Calculated properties

When AlB2-type VB2 [P6/mmm] is calculated with r2SCAN, the V/N is 8 Å³/atom. Measurements on it find a volume of 7.82 Å³/atom (diffraction).
When antifluorite Rb2O [Fm-3m] (at 1 GPa) is calculated with WC, the V/N is 24 Å³/atom. Measurements on Rb2O (Fm-3m) at ambient pressure find a volume of 25.52 Å³/atom (diffraction).
When ThMgBa2Se5 [Cmc21] is calculated with r2SCAN+rVV10, the V/N is 30 Å³/atom.
When SnNi2Mg [Fm-3m] is calculated with r2SCAN, the V/N is 14 Å³/atom. In experiments on it, the volume is 14.17 Å³/atom (diffraction).
We ran PBEsol on In4AlAsSb4 [I-4m2] and found that its V/N is 32 Å³/atom.
We ran r2SCAN+rVV10 on NpBa2K3S6 [C2/m] and found that its V/N is 30 Å³/atom.
When PdRb2Cl3I [Amm2] is calculated with PBEsol, the V/N is 34 Å³/atom.
When Ga8Cu3Lu3 [Immm] is calculated with r2SCAN, the V/N is 17 Å³/atom.
We ran r2SCAN on AlSbO4 [Pnc2] and found that its V/N is 10 Å³/atom.
When a chemically disordered alloy of Sr2.238Ca0.762SnO [Pm-3m] is calculated with r2SCAN+rVV10, the V/N is 26 Å³/atom.
We ran r2SCAN on GaRuMg [Amm2] and found that its V/N is 15 Å³/atom.
We ran r2SCAN+D3(BJ) on Ge2STe3 [Cm] and found that its V/N is 34 Å³/atom.